Calculated properties

Q: What does r²SCAN give for YRh2Si2 [I4/mmm]?
A: The highest mode slope is 7.2 cm-1/GPa, the highest mode Gruneisen parameter is 2.66, the least Gruneisen parameter of modes from 50 cm-1 is 1.22 and the bulk modulus is 164 GPa.

Q: What does r²SCAN+rVV10 give for hexagonal HgO?
A: The highest mode slope is -3.6 cm-1/GPa, the highest mode Gruneisen parameter is -0.29, the least Gruneisen parameter of modes from 50 cm-1 is -0.69 and the bulk modulus is 46 GPa.
Experiment gives HgO (Pnma) a bulk modulus of 44 GPa (powder, high-pressure X-ray diffraction).

Task: estimate the r²SCAN result for ordered CuBSe₁.₅S₀.₅ [C2].
Answer: highest mode slope 7.5 cm-1/GPa, highest mode Gruneisen parameter 1.26, least Gruneisen parameter of modes from 50 cm-1 -0.2 and bulk modulus 103 GPa

Q: What does r²SCAN give for LaGe [Cmcm]?
A: The highest mode slope is 4.8 cm-1/GPa, the highest mode Gruneisen parameter is 1.71, the least Gruneisen parameter of modes from 50 cm-1 is 0.9 and the bulk modulus is 64 GPa.

Task: estimate the r²SCAN result for MoNiP8 [P-31c].
Answer: highest mode slope 3.3 cm-1/GPa, highest mode Gruneisen parameter 1.06, least Gruneisen parameter of modes from 50 cm-1 0.4 and bulk modulus 146 GPa

Task: estimate the r²SCAN+rVV10 result for LaAsTe [Pnma].
Answer: highest mode slope 2.4 cm-1/GPa, highest mode Gruneisen parameter 0.71, least Gruneisen parameter of modes from 50 cm-1 0.4 and bulk modulus 64 GPa

Task: estimate the r²SCAN+U result for uvarovite (Ca₃Cr₂Si₃O₁₂).
Answer: highest mode slope 4.8 cm-1/GPa, highest mode Gruneisen parameter 0.78, least Gruneisen parameter of modes from 50 cm-1 0.44 and bulk modulus 161 GPa
Measurements on it find a bulk modulus of 165.2 GPa (uvarovite).

Task: estimate the r²SCAN result for Pd₂Al [Pnma].
Answer: highest mode slope 3.4 cm-1/GPa, highest mode Gruneisen parameter 1.88, least Gruneisen parameter of modes from 50 cm-1 1.5 and bulk modulus 173 GPa

Task: estimate the r²SCAN+rVV10 result for ordered InSb₀.₁₂₅As₀.₈₇₅ [F4̄3m].
Answer: highest mode slope 5.5 cm-1/GPa, highest mode Gruneisen parameter 1.47, least Gruneisen parameter of modes from 50 cm-1 -2.1 and bulk modulus 58 GPa

Q: What does r²SCAN give for LaRhAs [I41md]?
A: The highest mode slope is 4.3 cm-1/GPa, the highest mode Gruneisen parameter is 2.01, the least Gruneisen parameter of modes from 50 cm-1 is 1.1 and the bulk modulus is 111 GPa.

Task: estimate the r²SCAN+rVV10 result for ordered Hg₀.₅Cd₀.₅S [P3m1].
Answer: highest mode slope 7.1 cm-1/GPa, highest mode Gruneisen parameter 1.49, least Gruneisen parameter of modes from 50 cm-1 1.0 and bulk modulus 62 GPa

Task: estimate the r²SCAN result for SrSi₂ [P4₃32].
Answer: highest mode slope 11.2 cm-1/GPa, highest mode Gruneisen parameter 1.74, least Gruneisen parameter of modes from 50 cm-1 0.62 and bulk modulus 63 GPa
Experiment gives SrSi2 (P4332) a bulk modulus of 50.3 GPa (SrSi2 type).

Task: estimate the r²SCAN result for LaScS₃ [Pnma].
Answer: highest mode slope 6.0 cm-1/GPa, highest mode Gruneisen parameter 1.31, least Gruneisen parameter of modes from 50 cm-1 0.4 and bulk modulus 78 GPa

Q: What does r²SCAN give for TaPd₂ [Immm]?
A: The highest mode slope is 1.8 cm-1/GPa, the highest mode Gruneisen parameter is 1.94, the least Gruneisen parameter of modes from 50 cm-1 is 1.8 and the bulk modulus is 221 GPa.

Q: What does r²SCAN give for MgCrO₄ [Cmcm]?
A: The highest mode slope is 2.9 cm-1/GPa, the highest mode Gruneisen parameter is 0.19, the least Gruneisen parameter of modes from 50 cm-1 is -0.17 and the bulk modulus is 67 GPa.

Task: estimate the r²SCAN result for Y₃MnAlS₇ [P6₃].
Answer: highest mode slope 7.4 cm-1/GPa, highest mode Gruneisen parameter 0.96, least Gruneisen parameter of modes from 50 cm-1 -0.2 and bulk modulus 63 GPa

Q: What does r²SCAN give for Ba2Cu2O3 [C2/m]?
A: The highest mode slope is 4.7 cm-1/GPa, the highest mode Gruneisen parameter is 0.30, the least Gruneisen parameter of modes from 50 cm-1 is -2.1 and the bulk modulus is 49 GPa.

Q: What does r²SCAN give for BaPd₂S₄ [P2₁/m]?
A: The highest mode slope is 2.8 cm-1/GPa, the highest mode Gruneisen parameter is 0.30, the least Gruneisen parameter of modes from 50 cm-1 is 0.1 and the bulk modulus is 51 GPa.

Task: estimate the r²SCAN result for CsCl-type RhIn [Pm3̄m].
Answer: highest mode slope 2.7 cm-1/GPa, highest mode Gruneisen parameter 2.65, least Gruneisen parameter of modes from 50 cm-1 2.65 and bulk modulus 171 GPa

Q: What does r²SCAN give for hexagonal FeGe?
A: The highest mode slope is 6.9 cm-1/GPa, the highest mode Gruneisen parameter is 2.62, the least Gruneisen parameter of modes from 50 cm-1 is -0.1 and the bulk modulus is 115 GPa.
In the lab, it shows a bulk modulus of 135 GPa (hexagonal kagome parent cell, single crystal, high-pressure single-crystal XRD).

Q: What does r²SCAN give for L21 Pd₂TiSn?
A: The highest mode slope is 2.6 cm-1/GPa, the highest mode Gruneisen parameter is 2.37, the least Gruneisen parameter of modes from 50 cm-1 is 2.37 and the bulk modulus is 162 GPa.

Task: estimate the r²SCAN result for fluorite-type CoSi₂ [Fm3̄m].
Answer: highest mode slope 3.4 cm-1/GPa, highest mode Gruneisen parameter 1.94, least Gruneisen parameter of modes from 50 cm-1 1.94 and bulk modulus 197 GPa
Experiment gives CoSi2 (Fm-3m) a bulk modulus of 158 GPa (298 K, 660 A film on Si(100), from fitted C11 and C12, Brillouin scattering).

Task: estimate the r²SCAN result for CuPdO₂ [Pmna].
Answer: highest mode slope 5.0 cm-1/GPa, highest mode Gruneisen parameter 1.32, least Gruneisen parameter of modes from 50 cm-1 0.0 and bulk modulus 166 GPa

Q: What does r²SCAN+rVV10 give for PdSeO₃ [P2₁/m]?
A: The highest mode slope is -2.4 cm-1/GPa, the highest mode Gruneisen parameter is -0.09, the least Gruneisen parameter of modes from 50 cm-1 is -0.12 and the bulk modulus is 29 GPa.

Task: estimate the r²SCAN result for BaPt₂S₃ [P4₁2₁2].
Answer: highest mode slope 9.1 cm-1/GPa, highest mode Gruneisen parameter 1.44, least Gruneisen parameter of modes from 50 cm-1 -0.9 and bulk modulus 70 GPa

Task: estimate the r²SCAN+rVV10 result for Ca₂MgAs₂ [Cmc2₁].
Answer: highest mode slope 7.7 cm-1/GPa, highest mode Gruneisen parameter 1.14, least Gruneisen parameter of modes from 50 cm-1 0.2 and bulk modulus 46 GPa

Task: estimate the r²SCAN result for Fe5Co3 [Im-3m].
Answer: highest mode slope 3.1 cm-1/GPa, highest mode Gruneisen parameter 1.95, least Gruneisen parameter of modes from 50 cm-1 1.05 and bulk modulus 200 GPa

Q: What does r²SCAN+U give for HfVO₄ [P2/c]?
A: The highest mode slope is 4.0 cm-1/GPa, the highest mode Gruneisen parameter is 1.22, the least Gruneisen parameter of modes from 50 cm-1 is 0.42 and the bulk modulus is 242 GPa.

Q: What does r²SCAN give for triclinic BiNbO₄?
A: The highest mode slope is 2.4 cm-1/GPa, the highest mode Gruneisen parameter is 0.23, the least Gruneisen parameter of modes from 50 cm-1 is -1.1 and the bulk modulus is 86 GPa.

Q: What does r²SCAN give for ScRuP [P6̄2m]?
A: The highest mode slope is 3.3 cm-1/GPa, the highest mode Gruneisen parameter is 1.64, the least Gruneisen parameter of modes from 50 cm-1 is 1.34 and the bulk modulus is 186 GPa.

Task: estimate the r²SCAN+rVV10 result for rhombohedral As₂Te₃ (remark: In frozen waves, with the same functional and other k-points, the mode nearest to the one at 15 cm⁻¹ lies at 22i, so that frequency is doubtful).
Answer: highest mode slope 1.2 cm-1/GPa, highest mode Gruneisen parameter 0.16, least Gruneisen parameter of modes from 50 cm-1 -0.21 and bulk modulus 29 GPa
Measurements on it find a bulk modulus of 37 GPa (295 K, synchrotron powder XRD in a diamond anvil cell).

Task: estimate the r²SCAN result for Cu₂MgO₄ [I4₁/a].
Answer: highest mode slope 4.3 cm-1/GPa, highest mode Gruneisen parameter 0.88, least Gruneisen parameter of modes from 50 cm-1 0.36 and bulk modulus 144 GPa